With r²SCAN+U, we obtain for CaMnF6 (C2/m) a principal component of the electric field gradient at the calcium site of 0.38 ×10²¹ V/m², an asymmetry parameter of the electric field gradient at Ca of 0.10, a magnitude of the Ca quadrupole coupling constant of 0.370 MHz, a highest nuclear quadrupole resonance frequency of calcium of 0.079 MHz, a principal component of the electric field gradient at the manganese site of -0.043 ×10²¹ V/m² and an asymmetry parameter of the electric field gradient at Mn of 0.95.
Calculations on Nb on Cu's site in AgCu2NbSe4 (P-42m) with r²SCAN+rVV10 with HSE06 band edges yield a ZPL position for electron capture by a center of charge +1 of 1.12 eV, a relaxation energy E_rel (electron capture, initial charge +1) of 0.03 eV, an emission peak energy for radiative electron capture in charge state +1 of 1.09 eV and a free-to-bound emission linewidth at 300 K (electron capture in charge state +1) of 0.10 eV.
Calculations on AcSCl (F-43m) (+1% biaxial strain in the (111) plane, other dimensions held) with HSE12 yield a computed minimum direct band gap of 5.134 eV, an E_strained − E_unstrained of 2.122 meV per atom and an average in-plane normal stress (+ tensile, − compressive) of 1.242 GPa.
Calculations on Ba2DyNbO6 (Fm-3m) with r²SCAN yield an average volume per atom of 15 Å3/atom.
Calculations on Ti2ZnN (R-3m) with SCAN yield a computed VBM–CBM gap of 0.0 eV.
With r²SCAN, we obtain for Sc2ZrSi2 (P4/mbm) a principal component of the electric field gradient at the scandium site of -0.56 ×10²¹ V/m², an asymmetry parameter of the electric field gradient at Sc of 0.39, a magnitude of the Sc quadrupole coupling constant of 3.00 MHz, a highest nuclear quadrupole resonance frequency of scandium of 0.633 MHz, a principal component of the electric field gradient at the zirconium site of 9.12 ×10²¹ V/m² and an asymmetry parameter of the electric field gradient at Zr of 0.00.
When Na4OBr2 (I4/mmm) is measured, the volume is 21.77 Å³/atom (diffraction). Calculations on Na4OBr2 (I4/mmm) with r²SCAN yield an average volume per atom of 21 Å3/atom.
With B3LYP, we obtain for ZnB2GeO6 (R-3) a bulk modulus of 169 GPa.
With r²SCAN, we obtain for LiNdOSe (P4/nmm) (remark: 4f levels left out) a distance to the convex hull of 0.0 meV per atom and a density of 5.58 g/cm^3.
Calculations on the BaVSn2F8(010) surface (P-1) (film thickness 16.5 Å) with r²SCAN yield a surface ionization potential (IP) of 3.1 eV.
Calculations on Pt3Cu2Al (Cmmm) with r²SCAN yield a DOS at the Fermi level (SOC included) of 0.31 per eV per atom and a cohesive energy including spin-orbit coupling of 5.02 eV per atom.
Calculations on rorisite (CaClF) (P4/nmm) with HSE06 yield a computed Eg (direct) of 7.29 eV.